SbGa3P4 (I-42m) / PET-OMat-S (machine-learned potential) (remark: without LO-TO splitting) / highest Γ-point phonon frequency: 349 cm^-1
niobium oxydichloride (C2, No. 5) / r2SCAN+D4 (remark: without LO-TO splitting) / highest Γ-point phonon frequency: 552 cm^-1
zinc-blende Si0.5Ge0.5 (F-43m, No. 216), at p = 2 GPa / PBEsol (remark: without LO-TO splitting) / highest Γ-point phonon frequency: 419 cm^-1 [measured: Si0.5Ge0.5 (diamond-type random alloy, Fd-3m): highest zone-centre phonon 490 cm⁻¹ (film, 300 K, Raman scattering)]
Ba2 I1 P1 (R-3m, No. 166) / PET-OMAD-S (machine-learned potential) (remark: without LO-TO splitting) / highest Γ-point phonon frequency: 199 cm^-1
Mg1 Na2 S4 Si1 (I-42m, No. 121) / r2SCAN (remark: without LO-TO splitting) / highest Γ-point phonon frequency: 519 cm^-1
Nb3ZrN4 (P-6m2) / SevenNet-0 (machine-learned potential) (remark: without LO-TO splitting) / highest Γ-point phonon frequency: 595 cm^-1
hafnium niobium silicide (HfNbSi) (P3m1, No. 156) / PET-MAD-S 1.6 (machine-learned potential) (remark: without LO-TO splitting) / highest Γ-point phonon frequency: 408 cm^-1
rock-salt BaO (Fm-3m), at 3 GPa / PET-OMAD-S (machine-learned potential) (remark: without LO-TO splitting) / highest Γ-point phonon frequency: 108 cm^-1 [measured: BaO (Fm-3m) at ambient pressure: highest zone-centre phonon 146 cm⁻¹ (infrared TO mode)]
rutile stannic oxide, +0.5% uniaxial deformation along [001] / PBEsol (remark: without LO-TO splitting) / highest Γ-point phonon frequency: 732 cm^-1 [measured: unstrained SnO2 (rutile, P42/mnm): highest zone-centre phonon 776 cm⁻¹ (single crystal, B2g, Raman)]
beta-MgPd3 (Pm-3m, No. 221) / LDA (remark: without LO-TO splitting) / highest Γ-point phonon frequency: 273 cm^-1
ordered GaP0.75As0.25 (P-4m2, No. 115) / PET-OMAD-S (machine-learned potential) (remark: without LO-TO splitting) / highest Γ-point phonon frequency: 364 cm^-1
indium gold silver antimonide (InAuAgSb) (P3m1, No. 156) / PBEsol (remark: without LO-TO splitting) / highest Γ-point phonon frequency: 178 cm^-1
intermetallic MgAl (Fd-3m, No. 227), lattice fixed to that of LiAl / PBEsol (remark: without LO-TO splitting) / highest Γ-point phonon frequency: 348 cm^-1
sodium sulphate (C2, No. 5) / r2SCAN (remark: without LO-TO splitting) / highest Γ-point phonon frequency: 1141 cm^-1 [measured: Na2SO4 (thenardite, Fddd): highest zone-centre phonon 1154 cm⁻¹ (Raman spectroscopy)]
β1-trinickel silicide, ε = +1.6% along [111], all other strain components zero / GFN1-xTB (tight binding) (remark: without LO-TO splitting) / highest Γ-point phonon frequency: 156 cm^-1
Ge1 O4 Ti1 (P21212, No. 18) / PBEsol (remark: without LO-TO splitting) / highest Γ-point phonon frequency: 775 cm^-1